First-principles data

neodymium samarium tantalum nitride (Nd2SmTaN4) (C2/c, monoclinic) by PBEsol → volume 14.3 Å³/atom
Cd$_2$AgInS$_4$ (Cm, monoclinic) by r2SCAN → volume 25.1 Å³/atom
TaVCdBr$_6$ (Cm, monoclinic) by r2SCAN+D3(BJ) → formation energy -1.06 eV/atom
SrCaF4 (R-3m), (0001) surface, ending in F over Ca, from the bulk band edges by HSE06 → surface ionization energy 9.47 eV
Ho$_2$O$_2$(CN$_2$) (P-3m1, trigonal) by r2SCAN → highest phonon frequency 2234 cm-1, highest longitudinal phonon frequency at gamma 2234 cm-1, mean phonon frequency 455 cm-1, Debye temperature of the mean phonon frequency 874 K, widest phonon gap 718 cm-1, zero point energy 84.7 meV/atom
Au2TeS (Cm), holes by HSE06 with spin–orbit coupling → Seebeck coefficient at 600 K (doping 1e+18 per cm³) -25 μV/K, Seebeck coefficient at 600 K (doping 1e+19 per cm³) -14 μV/K, Seebeck coefficient at 600 K (doping 1e+20 per cm³) 78 μV/K, Seebeck coefficient at 600 K (doping 1e+21 per cm³) 63 μV/K
LaZr$_2$F$_{11}$ (Ibam, orthorhombic) by r2SCAN → shear modulus 44.0 GPa, Young's modulus 113 GPa, Poisson ratio 0.28, density 3.99 g/cm³, hydrostatic bulk modulus 80.5 GPa, universal anisotropy index 0.64
rock-salt MgO by LAK → formation energy -2.96 eV/atom; vs lab value: formation enthalpy -601.6 kJ/mol
Ag$_2$AuGeSe$_4$ (I-4, tetragonal) by r2SCAN+rVV10 → unscreened plasma energy of free electrons 2.56 eV, least unscreened plasma energy over polarisations 2.45 eV, lowest plasmon 14.20 eV, sunlight absorbed by an opaque piece 70 %, daylight through a 10 nm film 65 %, width of hyperbolic range 0.00 eV
CrO$_3$ (Pnma, orthorhombic) by HSE06 → computed least direct gap 2.71 eV, computed band gap with spin-orbit coupling 2.67 eV; vs lab value: CrO3 (Ama2): optical gap 2.0 eV (crystalline)
monoclinic CsSnCl$_3$ by r2SCAN+rVV10 → bulk over shear modulus 2.31, longitudinal sound speed 2.34 km/s, transverse sound speed 1.23 km/s, mean sound speed 1.37 km/s, Debye temperature 127 K, minimum lattice thermal conductivity 0.26 W/(m K)
ilmenite-type MgGeO3 (R-3), interstitial H, in the growth that favours it most by r2SCAN with HSE06 band edges → formation energy with Fermi level at valence band top (charge +1) -2.04 eV, formation energy with Fermi level at valence band top (charge -1) 8.49 eV
Cu$_2$SiSe$_3$ (Cc, monoclinic) by HSE06 → lattice constant a 6.710 Å, lattice constant b 11.84 Å, lattice constant c 6.680 Å, density 5.156 g/cm³, mean distance to the nearest neighbour 2.320 Å, β of the conventional cell 107.9 °; vs lab value: a = 6.669, b = 11.797, c = 6.633 Å (single crystal, single-crystal X-ray diffraction, on the paper's own axes), density 5.15 g/cm³ (β, monoclinic)
NaAlS$_2$ (I-4m2, tetragonal) by OFR2 → hole mass (harmonic mean over directions) 0.993 m_e
LiAgPtCl$_6$ (P-31c, trigonal) by r2SCAN → mean Bader charge (Li) 0.91 e, mean Bader charge (Ag) 0.71 e, mean Bader charge (Pt) 1.07 e, mean Bader charge (Cl) -0.45 e
SrW$_2$O$_6$(1 1 -1) surface (C2/m, monoclinic) by r2SCAN → surface energy 0.61 J/m2